Simulation summary

When Ca2Pb2SbPAs2 [P1] is calculated with r²SCAN, the volume is 31.4 Å³/atom. We ran LAK on β-pyrochlore CsOs2O6 and found that its volume is 14.9 Å³/atom. When Ca2PbSnTe4 [R-3m] is calculated with HSE, the volume is 33.3 Å³/atom. We ran r²SCAN on KNa7Pb2O7 [P21/c] and found that its volume is 16.2 Å³/atom. We ran r2SCAN+rVV10 on GaMo3Te3 [P63/m] and found that its volume is 24.1 Å³/atom. We ran GGA-PBEsol on Ba2AgSb [R3m] and found that its volume is 41.7 Å³/atom. When CoNi2Cu3Zn3Al3 [Cmm2] is calculated with HSE, the volume is 12.4 Å³/atom. We ran r²SCAN on ZnGeN2 [Pmc21] and found that its volume is 11.3 Å³/atom. When ZnGeN2 (Pna21) is measured, the volume is 11.40 Å³/atom (diffraction). When fcc Pt (+0.5% biaxial strain in the (110) plane) is calculated with PET-OMAD-S (machine-learned potential), the volume is 15.0 Å³/atom. In the lab, unstrained Pt (Fm-3m) shows a volume of 15.09 Å³/atom (diffraction). When Mo4Al3 [Fmmm] is calculated with EAM (force field) (remark: doubtful: it relaxed to a cell whose proportions differ from the given one's by over 8%), the volume is 16.7 Å³/atom. We ran r2SCAN+rVV10 on KBaNbSe4 [P21/m] and found that its volume is 32.5 Å³/atom. We ran r²SCAN on YPt6Cu [P4/mmm] and found that its volume is 15.8 Å³/atom. When In3GaB2Sb6 [P3m1] is calculated with r²SCAN, the volume is 28.2 Å³/atom. We ran BEEF-vdW on Cs2YScSe4 [P-3m1] (+1.2% biaxial strain in the (11-20) plane) and found that its volume is 32.5 Å³/atom. When CoIn2 [P6222] (at 7.5 GPa) is calculated with PET-OMAD-S (machine-learned potential), the volume is 16.5 Å³/atom. As measured, CoIn2 (Fddd) at ambient pressure has a volume of 18.46 Å³/atom (diffraction). We ran r²SCAN on Ti2Ni2Cu2GaAl [P-4m2] and found that its volume is 12.8 Å³/atom.